Within DFT (PBEsol), a (110)-oriented tetragonal GaRu2W surface in No. 123 (4.2 Å film) is found to have an E_surf of 2.5 J/m^2.

Within r2SCAN meta-GGA, monoclinic Ag3Ba4Te in No. 6 is found to have a Ba 5d contribution to N(EF) in states per eV per Ba atom of 0.84, an Ag 4d contribution to N(EF) in states per eV per Ag atom of 0.024, a Te 5s contribution to N(EF) in states per eV per Te atom of 0.028 and a Te 5p contribution to N(EF) in states per eV per Te atom of 0.15.

Holes in Ti2FePtSb2 in I-42d was studied in r2SCAN + SOC (remark: The undoped crystal's own electrons and holes change the coefficient by 10 μV/K or more up to 10¹⁹ per cm³ at 900 K, and the second set's often at heavier doping and lower temperature too. Those values hang on the gap, and on giving electrons and holes the same relaxation time. HSE06 gives these bands a gap of 1.55 eV), where its Seebeck coefficient α for a doping density of 1e+18/cm³ at 900 K equals 197 μV K⁻¹, its Seebeck coefficient α for a doping density of 1e+19/cm³ at 900 K equals 602 μV K⁻¹, its Seebeck coefficient α for a doping density of 1e+20/cm³ at 900 K equals 443 μV K⁻¹ and its Seebeck coefficient α for a doping density of 1e+21/cm³ at 900 K equals 250 μV K⁻¹.

orthorhombic InSc3B4 in No. 47 was studied in MACE-MPA-0 (machine-learned potential) (remark: doubtful: it relaxed to a cell whose proportions differ from the given one's by over 8%; without LO-TO splitting), where its highest phonon wavenumber at q = 0 (without LO–TO splitting) equals 731 cm-1.

soda niter (NaNO3) was studied in r2SCAN meta-GGA, where its ε∞ equals 2.21, its lattice contribution to the static dielectric constant equals 3.10, its index of refraction equals 1.49, its birefringence equals 0.219, its reflectance in the transparent region below the gap equals 0.038 and its electronic polarizability equals 4.17 Å³ per formula unit. Experimentally, it has a refractive index of 1.5 (nitratine, at 589 nm, mean refractive index) and a size of the birefringence of 0.251 (soda-niter, single crystal, at 589 nm).

monoclinic C12H16N2O6S2 in No. 14 was studied in r2SCAN+rVV10, where its electron effective mass along c equals 1.3 m_e and its electron mass parallel to the b-axis equals 2.8 m_e.

monoclinic Ga4Pd2Mg3 in No. 12 was studied in r2SCAN meta-GGA, where its Pd 4d contribution to N(EF) in states per eV per Pd atom equals 0.16, its Ga 4s contribution to N(EF) in states per eV per Ga atom equals 0.072 and its Ga 4p contribution to N(EF) in states per eV per Ga atom equals 0.44.

Within r2SCAN+rVV10, monoclinic Sn6TeSe5 in No. 12 is found to have a normalized first moment of the occupied Te 5p projected density of states about EF of -3.46 eV, a Se 4p electron count per atom (filled states) of 4.5 and a normalized first moment of the occupied Se 4p projected density of states about EF of -3.68 eV.

Within r2SCAN meta-GGA, trigonal HfPbN2O8 in No. 147 is found to have a mean atomic volume of 12 Å3/atom.

Mg2CuAs2O8 in P-1 was studied in DFT (PBEsol), where its calculated energy gap between occupied and unoccupied states equals 0.801 eV.

a (100)-oriented orthorhombic La3SrO4Se3 surface in No. 38 (outermost layer a half-occupied layer of SrOSe, subsurface La) was studied in r2SCAN meta-GGA, where its directionally averaged tensile surface stress equals 0.9 N/m.

A Si-for-Al substitution in tetragonal AlAg2BS4 in No. 82 was studied in HSE06 hybrid DFT, where its (-1/+1) charge transition level above the VBM equals 2.34 eV and its (-1/+1) charge transition level below the CBM equals 0.88 eV.

Within r2SCAN meta-GGA, monoclinic Ag3MgSr2 in No. 8 is found to have a C44 of 19.7 GPa, a C55 of 15.0 GPa, a C66 of 18.4 GPa, a C15 of 2.3 GPa, a C25 of 7.3 GPa and a C35 of -2.5 GPa.

Within HSE06 hybrid DFT, monoclinic C12H16Cl2O2 in No. 14 is found to have a calculated minimum vertical gap between the valence and conduction bands of 4.48 eV and a bandgap calculated with spin–orbit coupling (SOC) of 4.47 eV.

Within r2SCAN+rVV10, Ba2Bi2O5(100) covered by tellurium(10-10) is found to have a W_sep of 0.32 J/m^2, a shortest distance across the interface of 2.14 Å and an interface dipole barrier of 1.19 eV.

Within r2SCAN shifted to the HSE06 gap, cubic Zn4RhLa in No. 216 is found to have a n(0) of 5.36, an ε∞ of 28.8, a refractive index at 589 nm of 5.31, an optical absorption edge at 1 μm⁻¹ (direct transitions only) of 0.97 eV, a calculated E_onset − Eg of 0.43 eV and an optical absorption edge at 10 μm⁻¹ (direct transitions only) of 1.13 eV.

Within r2SCAN+rVV10, tetragonal CaHBr in No. 129 is found to have a high-frequency edge of the phonon DOS of 1136 cm-1, a highest zone-centre LO frequency of 1136 cm-1, an average phonon frequency of 410 cm-1, a first-moment Debye temperature of 786 K, a widest gap in the phonon density of states of 557 cm-1 and a ZPVE of 76.2 meV atom⁻¹.

trigonal TlNO2 in No. 152 (-2.4% biaxial strain in the (0001) plane) was studied in SG4, where its harmonic mean of the directional hole effective masses equals 1.402 m_e, its strain energy equals 2.986 meV atom⁻¹ and its mean in-plane stress σ∥ (positive = tensile) equals -1.050 GPa.

Within r2SCAN+U, triclinic Cu2MgP2O8 in No. 2 is found to have a shear modulus G of 50 GPa and an E-modulus of 128 GPa.

Within r2SCAN meta-GGA, orthorhombic Y3Ba2Si2O8F5 in No. 32 (remark: signs depend on the cell's orientation) is found to have a Pockels coefficient r42 of 0.91 pm/V, a Pockels coefficient r23 of 0.78 pm/V, a Pockels coefficient r33 of 0.48 pm/V, a Pockels coefficient r51 of -0.19 pm/V and a Pockels coefficient r13 of -0.11 pm/V.

triclinic C16H16Ag2F6N2O6S4 in No. 2 was studied in r2SCAN+rVV10 shifted to the HSE06 gap, where its optical absorption edge at 1 μm⁻¹ (direct transitions only) equals 3.94 eV, its calculated E_onset − Eg equals 0.02 eV, its optical absorption edge at 10 μm⁻¹ (direct transitions only) equals 5.10 eV, its direct absorption coefficient at 589 nm equals 0.00 per μm and its theoretical maximum power conversion efficiency of a 0.5 μm thick solar cell from direct absorption equals 0.1 %.

Within r2SCAN+U, Sr7CaCo3Fe5O24 in Cm is found to have a density of electronic states at εF of 0.11 per eV per atom.

Within r2SCAN meta-GGA, orthorhombic BiZrHf in No. 62 is found to have an abs. cross section per particle volume (small sphere in water, 400–700 nm) of 13 μm²/μm³ and an abs. cross section per particle volume (small sphere in water, 700–1350 nm) of 5.2 μm²/μm³.

Within r2SCAN with HSE06's shift, glassy Si0.41H0.33C0.26 (ρ = 2.101 g/cm³) (remark: a learned potential made the glass; this method failed a lab check: refractive index) is found to have a refractive index at 633 nm of 2.544.

Pd3ZnIn2 in P4/mmm was studied in r2SCAN meta-GGA, where its intraband plasma frequency equals 7.16 eV, its root-mean-square Fermi velocity equals 9.97 ×10⁵ m/s, its ρλ equals 9.78 ×10⁻¹⁶ Ω m², its minimum plasma energy ħω_p equals 6.79 eV, its maximum plasma frequency equals 7.34 eV and its ρ × λ (best axis) equals 9.08 ×10⁻¹⁶ Ω m².

monoclinic NiMgAs2O7 in No. 14 was studied in r2SCAN+U, where its calculated energy gap equals 3.6 eV.

A-type La2O3 (+1% uniaxial strain along [1-100]) was studied in r2SCAN meta-GGA, where its mean atomic volume equals 16 Å3/atom. Experimentally, unstrained La2O3 (Ia-3) has a volume of 18.62 Å³/atom (diffraction).

Within r2SCAN+rVV10, monoclinic NiBa2As2 in No. 12 is found to have a C44 of 28.4 GPa, a C55 of 34.7 GPa, a C66 of 22.8 GPa and a C35 of 0.0 GPa.

orthorhombic Ag4Ca4Sr3 in No. 71 was studied in r2SCAN meta-GGA, where its perceptual lightness L* equals 87, its color coordinate a* equals 1, its CIE b* equals 9 and its CIELAB chroma equals 9.

tantalum dioxide (100) covered by platinum diselenide (0001) was studied in r2SCAN+rVV10, where its W_sep equals 0.20 J/m^2, its shortest distance across the interface equals 2.92 Å and its junction contact potential equals 0.62 eV.

Within r2SCAN + SOC, n-type conduction in rhombohedral WSc6O12 in No. 148 (remark: The electrons are so heavy that they may hop rather than move in bands, which the calculation assumes) is found to have a peak τ-scaled power factor σS²/τ at 300 K of 4.5 ×10¹⁰ W/(m K² s), a peak τ-scaled power factor σS²/τ at 600 K of 3.2 ×10¹⁰ W/(m K² s) and a peak τ-scaled power factor σS²/τ at 900 K of 2.9 ×10¹⁰ W/(m K² s).

orthorhombic GaCuTeSe in No. 24 was studied in r2SCAN+rVV10 and r2SCAN, where its largest longitudinal component of the piezoelectric stress tensor in any direction equals 0.08 C/m2, its maximum longitudinal piezoelectric strain coefficient equals 1.0 pC/N, its largest shear piezoelectric modulus d equals 1.9 pC/N, its hydrostatic d coefficient magnitude equals 0.0 pC/N, its maximum longitudinal piezoelectric voltage coefficient equals 8.5 mV m/N and its maximum thickness-mode electromechanical coupling coefficient k_t² equals 0.0 %.